With HSE06, we obtain for CsAuOF2 [P2_1/m] an atomic volume of 24.2 Å3/atom.
With PBEsol, we obtain for zinc-blende ZnSe [F-43m] (at 2 GPa) a lattice constant a of 5.577 Å, a theoretical density of 5.527 g cm⁻³, a ⟨dNN⟩ of 2.415 Å, a distance from zinc to the closest atom in its first coordination shell of 2.415 Å, a longest Zn bond length in the first coordination shell of 2.415 Å and a relative volume variation of -2.777 %. As measured, ZnSe (F-43m) at ambient pressure has a = 5.671 Å (300 K) and a density of 5.27 g/cm³ (Irtran 4).
Calculations on Ta2Mn3Ni [P4/mmm] with r²SCAN yield a maximum local magnetic moment of 3.51 μB, a net magnetization of 0.63 T, a magnitude of the spin polarisation P at the Fermi energy of 28 % and an E(lowest non-FM order) − E(FM) of -152 meV per magnetic atom.
With HSE06, we obtain for NaScMo2O8 [P-3m1] a calculated band-gap energy of 5.20 eV.
Calculations on Li3TaS4 [I-42m] with r²SCAN+rVV10 yield a theoretical density of 3.21 g cm⁻³, an energy relative to the most stable decomposition products of 48 meV per atom and an E_coh per atom of 4.53 eV atom⁻¹.
With PBE, we obtain for Y2SeS [P4/mmm] a DOS within ~0.4 eV of EF of 0.440 states/eV per atom.
With r²SCAN, we obtain for LaPtIn [P-62m] an atomic volume of 24.0 Å3/atom.
With r²SCAN, we obtain for Sr5Si3 [I4/mcm] an atomic volume of 32.3 Å3/atom. Measurements on Sr5Si3 (I4/mcm) find a volume of 32.17 Å³/atom (298 K, diffraction).